Compound & Space group & System & observed & Theory & Remark & Result \\
\hline
Ca$_{8}$AuBi$_{5}$ & I-4 & - & - & r2SCAN shifted to the HSE06 gap + spin-orbit coupling & - & computed absorption edge offset above E$_{g}$ 0.32 eV; threshold energy for direct absorption of 10 per micrometer 1.05 eV; α$_{dir}$(589 nm) 34 per μm; η$_{max}$ of an ideal 0.5 μm thick solar cell (direct transitions only) 7.9 % \\
Ti3V2Mo & Cmmm & - & - & HSE & not the ground state; doubtful & DOS within ~0.4 eV of E$_{F}$ 0.818 states/eV per atom \\
cubic ZrOS & - & S-on-O antisite defect & - & r2SCAN with HSE06 band edges & further charges may be stable & emission linewidth at 300 K for electron capture by the +1 charge state 0.36 eV \\
Fe$_{5}$RhIr$_{6}$ & Cmmm & - & - & r²SCAN & - & net magnetic moment μ 0.00 Bohr magnetons per atom \\
Ga$_{2}$Te$_{5}$ & C2/m & - & Ga2Te5 (I4/m): smallest direct gap = 1.36 eV (film, optical absorption corrected for scattering) & HSE & - & computed band gap 0.81 eV \\
La$_{2}$Cu$_{3}$In & Fmmm & - & - & r²SCAN & - & maximum ρλ over the transport axes 26.1 ×10⁻¹⁶ Ω m² \\
Pr$_{3}$SbO$_{7}$ (001) & Cmcm & top layer Pr$_{2}$O$_{3}$, then 2 O and, on the other side, top layer 2 O, then PrSb & - & r²SCAN & - & mean surface excess energy per unit area 1.29 J/m^2; E − E$_{VBM}$ of occupied surface states 0.43 eV; unoccupied surface-state depth (E$_{c}$ − E$_{ss}$) 0.25 eV; average isotropic surface stress (positive = tensile) 0.2 N/m \\
Li4Au3F12 & Im-3 & - & - & r²SCAN & - & magnitude of the Au spin magnetic moment with spin-orbit coupling 0.18 μB; total spin magnetic moment with spin-orbit coupling 0.98 μB per formula unit \\